DFT results

NbC in P63/mmc, on the lattice of NbN
functional: GGA-PBEsol
remark: doubtful
mean Fermi velocity: 4.427 10⁵ m/s

MnF2 (manganese difluoride) in P-31m
functional: r2SCAN+U+rVV10
volume: 13 Å³ per atom
measured: MnF2 (P42/mnm): volume 13.11 Å³/atom (diffraction)

RbRuSe2 in C2/c
functional: r²SCAN
density: 4.84 g/cm³
energy above competing phases: 72 meV/atom
cohesive energy: 3.72 eV/atom

CrSiTe3 (chromium silicon tritelluride) in R-3, nanosheet, 2 monolayers
functional: rev-vdW-DF2
cleavage energy: 0.3 J/m²

CdSiTeO6 in P312
functional: a calculation of effective masses (r2SCAN on HSE06's structure, without spin-orbit coupling)
hole mass in the lightest direction: 2.41 mₑ
hole mass in the heaviest direction: 3.95 mₑ
holes' distance to the next band at their edge: 0.16 eV
electrons' least distance to the next band, among the states near their edge: 3.47 eV
holes' least distance to the next band, among the states near their edge: 0.03 eV

RbAsF6 (rubidium hexafluoroarsenate(V)) in R-3, gap: G0W0
functional: the Bethe-Salpeter equation (on r2SCAN's bands)
binding energy of the lowest singlet exciton by the Bethe-Salpeter equation: 3.546 eV
height of the first bright exciton above the lowest singlet: 1082 meV
separation of the lowest singlet from the first that isn't dark: 817 meV
total oscillator strength of the first bright exciton: 2.00 per nm³
best-polarised oscillator strength of the first bright exciton: 3.0 per nm³
height of the lowest singlet exciton above the lowest triplet: 426.6 meV

Mo3Se4 in R-3m, sheet, 1 layer
functional: PBE+D3(BJ)
cleavage energy: 0.6 J/m²

MgGa2ZrN4 in R3m
functional: r2SCAN+rVV10
magnetic moment: 0.0 μB per atom

Sn2P2O7 (tin(II) diphosphate) in Fdd2
functional: r²SCAN
formation energy: -2.0 eV per atom

AlCu3 in Pmmm
functional: r²SCAN
density of states within about 0.2 eV of the Fermi level: 0.273 states/eV per atom
mean Fermi velocity: 10.51 10⁵ m/s
Drude plasma energy (mean over directions): 8.633 eV
resistivity times mean free path, ρλ (mean over directions): 7.487 10⁻¹⁶ Ω m²

In2AlAs3 in P-3m1
functional: DFT-LDA
volume: 21 Å³ per atom

CaNbO2N (calcium niobium oxynitride) in P4bm
functional: r2SCAN+rVV10
density: 4.81 g/cm³
cohesive energy: 6.46 eV/atom

Ag3I5 in R-3m
functional: r2SCAN+rVV10
density: 6.00 g/cm³
cohesive energy: 2.27 eV/atom

Tl3GeTe3 in R-3
functional: HSE
computed band gap: 1.1 eV

CsTi2S4 in R-3m
functional: GGA-PBE
magnetic moment: 0.0 μB per atom

WVC2 in P-3m1
functional: GGA-PBEsol
density: 10.99 g/cm³
mean distance to the nearest neighbour: 2.131 Å
lattice constant a: 2.878 Å
lattice constant c: 5.450 Å
mean distance from the W site to its 6 nearest neighbours: 2.186 Å